First-principles data

formula; symmetry; system; experimental value; method; remark; result
Ho3Cu4Ge4; Immm; -; -; r²SCAN, harmonic, at constant volume; -; lattice specific heat at 298 K in the harmonic approximation (r2SCAN) 262 J/(mol K)
Ba5PdAg; P2_1/m; -; -; DFT (r2SCAN); -; "ΔE_hull 36 meV/atom; atomisation energy per atom 2.69 eV per atom; N(E_F) 0.61 per eV per atom; γ_band 10.15 mJ/(mol K²); ρ_calc 4.41 g/cm3"
Sr2Au8Bi; C2/m; -; -; DFT (r2SCAN); -; "ΔE_hull 83 meV/atom; atomisation energy per atom 3.45 eV per atom; N(E_F) 0.31 per eV per atom; γ_band 8.0 mJ/(mol K²); ρ_calc 13.23 g/cm3; formation enthalpy with spin-orbit coupling -0.401 eV per atom"
La4GeAs2Se; P2/m; -; -; r²SCAN+rVV10; -; "ΔE_hull 14 meV/atom; atomisation energy per atom 5.48 eV per atom; N(E_F) 0.13 per eV per atom; γ_band 2.48 mJ/(mol K²); ρ_calc 6.04 g/cm3"
TiTaGaC; P-3m1; -; -; PBEsol+DMFT; -; electronic specific-heat coefficient γ 3.104 mJ/(mol K²)
Al11O15N; P1; -; -; DFT (r2SCAN); -; "constant-volume heat capacity at 50 K 11 J/(mol K); constant-volume heat capacity at 100 K 81 J/(mol K); constant-volume heat capacity at 200 K 284 J/(mol K); constant-volume heat capacity at 298 K 424 J/(mol K); constant-volume heat capacity at 600 K 591 J/(mol K); constant-volume heat capacity at 1000 K 643 J/(mol K)"
Ho3Rh9Sn3Si2; P-62m; -; -; DFT (r2SCAN); 4f levels left out; "ΔE_hull 0.0 meV/atom; N(E_F) 0.18 per eV per atom; γ_band 7.3 mJ/(mol K²); ρ_calc 10.7 g/cm3; formation enthalpy with spin-orbit coupling -0.952 eV per atom"
Ce2Zn5Pb; Cmcm; -; -; DFT (r2SCAN); -; "ΔE_hull 0.0 meV/atom; atomisation energy per atom 2.69 eV per atom; N(E_F) 0.55 per eV per atom; γ_band 10.32 mJ/(mol K²); ρ_calc 7.94 g/cm3; formation enthalpy with spin-orbit coupling -0.430 eV per atom"
TiMoCo3Pt3; P-4m2; with the lattice vectors of TiMoCo3Al3; -; PBEsol+DMFT; -; electronic specific-heat coefficient γ 40.016 mJ/(mol K²)
TbPd2Sn; Fm-3m; (110) surface, 4.7 Å film; -; PBEsol+DMFT; -; electronic specific-heat coefficient γ 5.116 mJ/(mol K²)
CoPt2Cu (11-20) surface; R3m; 4.0 Å thick film; -; PBEsol+DMFT; -; electronic specific-heat coefficient γ 66.32 mJ/(mol K²)
MnRu4Al3; P4/mmm; -; -; DFT (r2SCAN); -; "ΔE_hull 0.0 meV/atom; atomisation energy per atom 5.51 eV per atom; N(E_F) 0.54 per eV per atom; γ_band 10.16 mJ/(mol K²); ρ_calc 8.50 g/cm3"
Sm5Pt2O12; C2/m; -; -; DFT (r2SCAN); -; "ΔE_hull 4 meV/atom; N(E_F) 0.29 per eV per atom; γ_band 13.1 mJ/(mol K²); ρ_calc 8.26 g/cm3; net magnetic moment excluding 4f moments 1 μB per formula unit; formation enthalpy with spin-orbit coupling -2.736 eV per atom"
LaTi2Zn; P4/mmm; with the lattice vectors of LaSc2Zn; -; PBEsol+DMFT; -; electronic specific-heat coefficient γ 26.916 mJ/(mol K²)
CsCl-type CoSi; Pm-3m; -; CoSi (P213): Sommerfeld coefficient 1 mJ/(mol K²) (at a low temperature, from the heat capacity, on a single crystal); PBEsol+DMFT; -; electronic specific-heat coefficient γ 6.608 mJ/(mol K²)
Sr5SnTe6; C2/m; -; -; r²SCAN+rVV10; -; "constant-volume heat capacity at 50 K 170 J/(mol K); constant-volume heat capacity at 100 K 254 J/(mol K); constant-volume heat capacity at 200 K 287 J/(mol K); constant-volume heat capacity at 298 K 294 J/(mol K); constant-volume heat capacity at 600 K 298 J/(mol K); constant-volume heat capacity at 1000 K 299 J/(mol K)"